First-principles data

Compound, Symmetry, Case, Theory, Remark, Result, expt.
cesium potassium aluminum hydride (Cs2KAlH6), "Fm-3m, cubic", -, r2SCAN, -, volume per atom 17.3 Å³/atom, -
CaZnPF, P4/nmm, -, r2SCAN, -, average on-site force constant of Ca 91 N/m; average on-site force constant of Zn 92 N/m; average on-site force constant of P 126 N/m; average on-site force constant of F 87 N/m, -
strontium copper chromium sulfide (SrCuCrS3), "Cmcm, orthorhombic", -, r2SCAN, -, rms displacement u_rms of Cr along [100] at T = 298 K 0.076 angstrom; rms displacement u_rms of Cr along [010] at T = 298 K 0.083 angstrom; square root of the c-axis mean-square displacement (MSD) of Cr at 298 K 0.080 angstrom; rms displacement u_rms of S along [100] at T = 298 K 0.085 angstrom; rms displacement u_rms of S along [010] at T = 298 K 0.085 angstrom; square root of the c-axis mean-square displacement (MSD) of S at 298 K 0.085 angstrom, -
ThSi2, P6/mmm, -, PBEsol, -, volume per atom 19.9 Å³/atom, volume 20.38 Å³/atom (diffraction)
TlSe-type InGaTe2, I4/mcm, -, PBEsol0, -, calculated maximum bandgap in the neighbourhood of the Fermi energy 0.762 eV; calculated E_gap (HOMO-LUMO) 0.762 eV, -
tetragonal SrHfO3, I4/mcm, "+1.5% biaxial strain in the (110) plane, other dimensions held", PBEsol, -, calculated energy band gap 3.96 eV, "unstrained SrHfO3 (cubic perovskite, Pm-3m): band gap 6.1 eV"
PdCs2Po2, "Immm, orthorhombic", -, r2SCAN+SOC, -, spin-splitting energy ΔE (VB) 0.00 meV; valence-band spin-splitting coefficient α 0.00 eV Å; magnitude of the conduction-band spin splitting 0.00 meV; conduction-band spin-splitting coefficient α 0.00 eV Å, -
strontium osmium oxide (Sr2OsO6), "P-3, trigonal", -, r2SCAN, doubtful: two programs disagree under PBEsol, average high-frequency dielectric constant 6.181; zero-frequency electronic refractive index (directional average) 2.486, -
La4IrSe2S, P2/m, "(001) surface, ending in 2 Se over La", r2SCAN+rVV10, -, work function φ 5.85 eV, -
strontium chromium oxide (Sr4Cr3O10), "I4/mmm, tetragonal", (001)-plane biaxial strain: +1.6%, mBEEF, not the ground state, N(E) within ~0.4 eV of E_F 0.443 states/eV per atom; spin polarization near E_F 99.56 %; largest local magnetic moment (spin contribution) 2.133 μB, -
CoPSe, Pbca, -, r2SCAN+SOC, "The undoped crystal's own electrons and holes change the coefficient by 10 μV/K or more up to 10¹⁹ per cm³ at 900 K, and the second set's often at heavier doping and lower temperature too. Those values hang on the gap, and on giving electrons and holes the same relaxation time. r2SCAN usually makes a gap too narrow", "Seebeck coefficient S (undoped, DOS scattering, 600 K) 167 μV K⁻¹; Seebeck coefficient S (undoped, DOS scattering, 900 K) 88 μV K⁻¹", -
titanium rhodium silicide (Ti2RhSi2), "C2/m, monoclinic", "(100) surface, film thickness 8.6 Å", PBEsol, -, N(E) within ~0.2 eV of E_F 0.760 states/eV per atom, -